trigonal Ni2SrCs3F9 (P-3m1); r²SCAN+U; mean atomic volume 16.5 A^3/atom
hexagonal BiF3 (P63/mmc); r2SCAN meta-GGA; strong optical absorption onset E_onset at 10 μm⁻¹ 5.886 eV; R(589 nm) 10.19 %; real part of the complex refractive index at 589 nm 1.938; imaginary refractive index (589 nm) 0.000; real part of the complex refractive index at 193 nm 2.797; imaginary refractive index (193 nm) 0.965 [experiment: BiF3 (cubic, Fm-3m): refractive index 1.74 (at 589 nm)]
hexagonal Al3ZnSc2 (P63/mmc), (10-10) slab, 4.6 Å slab; SG4 (remark: doubtful); D(E) averaged from about 0.2 eV below to about 0.2 eV above E_F 0.967 states/eV per atom
t-ZrO2(101) deposited on MgCl2(0001); r²SCAN+rVV10; ideal work of separation 0.339 J m⁻²; minimum distance across the interface d_min 3.20 angstrom; interface dipole 0.660 eV
orthorhombic C9H5NO3 (Pbcn); r²SCAN+rVV10; nearest-neighbour bond length d(C–H) 1.08 angstrom; nearest-neighbour bond length d(C–O) 1.20 angstrom; nearest-neighbour bond length d(C–N) 1.36 angstrom
orthorhombic CdK2Te2 (Ibam); r²SCAN+rVV10 shifted to the HSE06 gap; calculated absorption threshold measured from the band-gap energy 0.05 eV; photon energy at which the direct absorption coefficient reaches 10 μm⁻¹ 3.32 eV; 589 nm absorption coefficient due to k-conserving transitions 0.00 per μm; η_max of an ideal 0.5 μm thick solar cell (direct transitions only) 7.2 %
tetragonal AlPdRh2 (I4/mmm); DFT (PBEsol); second-order elastic constant C13 197.1 GPa; second-order elastic constant C33 280.8 GPa; second-order elastic constant C44 127.0 GPa; Drude ħω_p (rms average over x, y and z) 4.088 eV; intraband plasma energy for polarisation parallel to the basal plane 4.293 eV; Drude plasma energy ħω_p along the c axis 3.643 eV
rhombohedral Cu2ScLa (R-3m); r2SCAN meta-GGA; real part of the relative permittivity at 633 nm -5.9; imaginary relative permittivity (2nk) at 633 nm 19
tetragonal Au4AgSr2Sb3 (P-4m2); r²SCAN+rVV10; CIELAB lightness L* 76; a* value -1; b* value -1; metric chroma C*_ab 1
c-BN(110) contacted by Ca5Ge3; r2SCAN meta-GGA; γ_int 2.45 J m⁻²
orthorhombic ZnCaH4 (Cmcm); r2SCAN meta-GGA; ΔE_f -0.35 eV/atom
KPrS2 (R-3m); SevenNet-l3i5 (machine-learned potential); mean atomic volume 28.7 A^3/atom [experiment: volume 27.77 Å³/atom (302 K, diffraction)]